Calculated properties

Experiment gives LaSn3 (Pm-3m) a band gap of 0 eV (a metal, no gap). When LaSn3 (space group P6_3/mmc) is calculated with DFT (r2SCAN), the calculated electronic band gap is 0.00 eV.

We ran DFT (PBEsol) on Co2Ni3Pd2 (space group Cm) ([010], [100] shear strain component = +4.5%) and found that its net magnetic moment μ is 0.90 μB/atom.